Na-ordered P2-Co₂NaO₄ [No. 59]
functional: HSE06
size of the largest magnetic moment inside any cobalt atomic sphere: 1.04 Bohr magnetons
experiment: Na0.5CoO2 (alloy, Pmmn): ordered moment 0.34 μB (for Co, Co1 site (larger moment), low temperature, neutron diffraction)

Mg₅BaAs₄ [No. 164], Ba on the Mg site (BaMg), Wyckoff site 1b, x = 0, y = 0, z = 0.5, growth conditions minimizing the defect formation energy
functional: r2SCAN with HSE06 band edges
defect formation energy of the 0 charge state for E_F at the valence band edge: 0.94 eV

GaPdNiMg [No. 216]
functional: r2SCAN
C11: 146 GPa
C12: 130 GPa
C44: 72.6 GPa

Na(110)/V₃Sb(110) interface
functional: r2SCAN+rVV10
work of interfacial separation: 1.26 J/m²
smallest cross-interface atomic separation: 3.03 Å
interfacial contact potential: -0.962 eV

Fe₂Sr₂BaN₄ [No. 71]
functional: HSE06
calculated E_g (direct): 1.54 eV

Hg₂AsCl₂ [No. 12]
functional: r2SCAN+rVV10
mean Bader basin volume V_Bader of Hg: 24.8 Å³
mean Bader basin volume V_Bader of As: 22.2 Å³
mean Bader basin volume V_Bader of Cl: 27.4 Å³

MnSbSe₂Br [No. 62]
functional: r2SCAN+rVV10
dν/dP of the highest-wavenumber mode: 1.3 cm-1/GPa
mode Grüneisen parameter of the highest-frequency phonon: 0.21
minimum mode Grüneisen parameter for frequencies at or above 50 cm-1: -0.01
B_0: 37 GPa

Ti3Ni4Sb4 [I-42m], at 600 K
functional: r2SCAN
frequency below which phonons contribute 50% of κ_L: 54 cm^-1
frequency below which phonons contribute 90% of κ_L: 110 cm^-1

Bi₂MnTi₆ [No. 189]
functional: r2SCAN
n(Bi 6p) per atom summed over filled states: 3.8
DOS-weighted average of E − E_F over occupied Bi 6p states: -3.73 eV

Au₈Ag₂Ca [No. 12]
functional: r2SCAN
Bader partial charge averaged over Ca sites: 1.41 e
Bader partial charge averaged over Ag sites: 0.26 e
Bader partial charge averaged over Au sites: -0.24 e

K₂Mo₂O₅(C₂O₄)₂·2H₂O [No. 14]
functional: r2SCAN+U and r2SCAN+U+rVV10
high-frequency dielectric constant ε_∞: 2.78
lattice contribution to the permittivity ε_latt: 3.55
refractive index: 1.67
birefringence Δn: 0.219
R (below E_g): 0.063
electronic dipole polarizability: 30.0 Å³ per formula unit

YLaAg₄ [No. 216]
functional: LDA
mean density of states in a window of roughly ±0.2 eV centred on E_F: 1.043 states/eV per atom

C₁₄H₁₀N₂ [No. 14], at p = 1 GPa
functional: r2SCAN+D3(BJ)
remark: without LO-TO splitting
highest Γ-point phonon frequency: 3570 cm^-1

InSb(100)/AgInTe₂(001) interface, fit 2
functional: r2SCAN+rVV10
min. cross-interface atomic distance: 2.72 Å

Sc₃O₂S₂ [No. 166], spin-orbit: if heavy
functional: linear response in r2SCAN
total EPC strength: 1.03

cubic perovskite BaRuO3 [Pm-3m]
functional: HSE06
remark: doubtful; without LO-TO splitting
highest Γ-point phonon frequency: 475 cm^-1
experiment: BaRuO3 (9-layer polytype, R-3m): highest zone-centre phonon 625 cm⁻¹ (single crystal, 300 K, Raman scattering)